Calculated properties

## Fr2CuF5 [P4/mmm], O substituting for F (5-fold site), 10% O
DFT (r2SCAN) results
remark: doubtful: the cells may differ in a second way, such as a distortion that only some of them made, so their differences needn't come from the stated change
density of states within about 0.4 eV of the Fermi level: 0.036 states/eV per atom
spin polarisation near the Fermi level: 50.35 %
net spin moment of the cell: 3 μB
largest spin moment on one atom: 1.203 μB

## CaBeSe2 [#43]
DFT (r2SCAN) results
shear modulus: 29 GPa
Young's modulus: 73 GPa

## Sr2SnO4 [Pbam]
hybrid DFT (HSE06) results
theoretical band gap: 4.2 eV
experimental value: Sr2SnO4 (Cmce): optical gap = 4.6 eV (roughly, at an unstated temperature, by optical absorption)

## CaZn2CoTe4 [#2]
DFT (r2SCAN) results
density: 5.41 g/cm³
energy above competing phases: 97 meV/atom
cohesive energy: 3.05 eV/atom

## Dy2Mn12P7 [#174]
DFT (r2SCAN) results
shear modulus: 78.0 GPa
Young's modulus: 181 GPa
Poisson ratio: 0.16
density: 6.75 g/cm³
hydrostatic bulk modulus: 88.8 GPa
universal anisotropy index: 0.06

## orthorhombic Ir2Si(100) on a tetragonal AlInP2(100) [zincblende (110)] substrate
r2SCAN+rVV10 results
remark: this method failed a lab check: work of separation
work of separation: 3.28 J/m²

## Ti2Co3Ni3 [Pmmm]
DFT (r2SCAN) results
field gradient Vzz (Ti): 0.05 ×10²¹ V/m²
field gradient's asymmetry (Ti): 0.72
quadrupole coupling size (Ti): 0.300 MHz
highest NQR line (Ti): 0.061 MHz

## amorphous HfAl2O5, In on Al's site
hybrid DFT (HSE06) results
remark: this method failed its lab check; a learned potential made the glass; the carrier often lies away from the defect
standard deviation over sites of the transition level above valence band (+1/0): 0.18 eV

## ScTiZn2 [#123]
DFT (r2SCAN) results
electrons per atom (filled shells, Sc 3d): 2.2
band centre from the Fermi level (filled shells, Sc 3d): -1.56 eV
electrons per atom (filled shells, Ti 3d): 3.2
band centre from the Fermi level (filled shells, Ti 3d): -1.30 eV
electrons per atom (filled shells, Zn 3d): 9.9
band centre from the Fermi level (filled shells, Zn 3d): -7.23 eV

## CsRb2TcO4 [#82]
DFT-LDA results
remark: doubtful: it relaxed to a cell whose proportions differ from the given one's by over 8%
volume: 20 Å³/atom

## SrBiCuS3 [#63]
DFT (r2SCAN) results
remark: without LO-TO splitting
top optical phonon: 272 cm-1

## Mg2Ir3PtGe4 [P-4m2], 193Ir Mössbauer spectrum
DFT (r2SCAN) results
mean isomer shift against Ir metal: 0.30 mm/s

## U3Si [#139]
DFT (PBEsol) results
energy of formation: -0.2 eV/atom
experimental value: U3Si (I4/mcm): formation enthalpy = -100 kJ/mol (fluorine bomb calorimetry)

## CsKMgF4 [#107]
DFT (r2SCAN) results
mean electron mass: 0.58 m_e

## Zn5SeTe4 [I-4]
Stillinger-Weber (force field) results
shear modulus (Hill average): 24.67 GPa
Young's modulus (Hill average): 65.34 GPa
elastic constant C11: 92.61 GPa
elastic constant C12: 46.69 GPa
elastic constant C13: 48.24 GPa
elastic constant C33: 86.54 GPa

## (100) Sr3Al2Bi4 surface [#15], outermost layer Al, subsurface Bi
r2SCAN+rVV10 results
surface energy: 0.6 J/m2

## ordered Sn0.5Ge1.5Pb3 [#119], biaxially strained by -3% in the (001) plane
BLYP results
theoretical band gap: 0.0 eV

## Ho2Si4CN6 [P21/c], N vacancy, site 4e at 0.26 0.53 0.78
hybrid DFT (HSE06) results
remark: further charges may be stable; 4f levels left out
transition level above valence band (+3/+1): 1.03 eV
transition level below conduction band (+3/+1): 3.39 eV
transition level above valence band (+1/-1): 3.50 eV
transition level below conduction band (+1/-1): 0.92 eV

## Sc6NiSn2 [P-62m]
DFT (r2SCAN) results
permittivity at 633 nm (ε1): 3.4
permittivity at 633 nm (ε2): 10

## TmNbO4 [C2/c]
hybrid DFT (HSE06) results
electronic permittivity: 4.30
refractive index: 2.07
birefringence: 0.104
reflectance below the gap: 0.122
electronic polarisability: 8.89 Å³ per formula unit

## Al2S3 [Pbcn]
hybrid DFT (HSE06) results
theoretical band gap: 3.8 eV
experimental value: Al2S3 (P61): band gap = 4.1 eV

## HfI4 [#15], Li_i defect
r2SCAN+rVV10 with HSE06 band edges results
remark: further charges may be stable
zero phonon line (hole capture at charge 0): 2.13 eV
relaxation energy (hole capture at charge 0): 0.53 eV
mean phonon energy (hole capture at charge 0): 14 meV
lower bound on the Huang Rhys factor (hole capture at charge 0): 38.2
classical barrier to nonradiative capture (hole capture at charge 0): 1.19 eV
emission peak if radiative (hole capture at charge 0): 1.59 eV

## LaNb6Sn5 [#166]
DFT (r2SCAN) results
nearest neighbours (Nb–Nb): 2.81 Å
nearest neighbours (Nb–Sn): 2.90 Å
nearest neighbours (Sn–Sn): 3.02 Å
nearest neighbours (La–Sn): 3.07 Å

## Bi10O12(SeO4)3 [#5]
DFT (r2SCAN) results
electrons per atom (filled shells, O 2p): 4.9
band centre from the valence band top (filled shells, O 2p): -2.55 eV